{"compound": "B1 magnesium monoxide", "system": "-1% isotropic strain within the (001) plane", "method": "MACE-MPA-0 (machine-learned potential)", "volume [Å³/atom]": 9.5, "lab value": "unstrained MgO (Fm-3m): volume = 9.44 Å³/atom (diffraction)"}
{"compound": "half-Heusler LaAuPb", "method": "r2SCAN", "volume [Å³/atom]": 29.2}
{"compound": "β-elemental tin", "space_group": "I41/amd", "system": "-1% isotropic strain within the (001) plane", "method": "PBE+D3(BJ)", "volume [Å³/atom]": 26.7, "lab value": "unstrained Sn (I41/amd): volume = 27.05 Å³/atom (diffraction)"}
{"compound": "melilite-type distrontium zinc disilicate", "method": "r2SCAN", "volume [Å³/atom]": 13.8}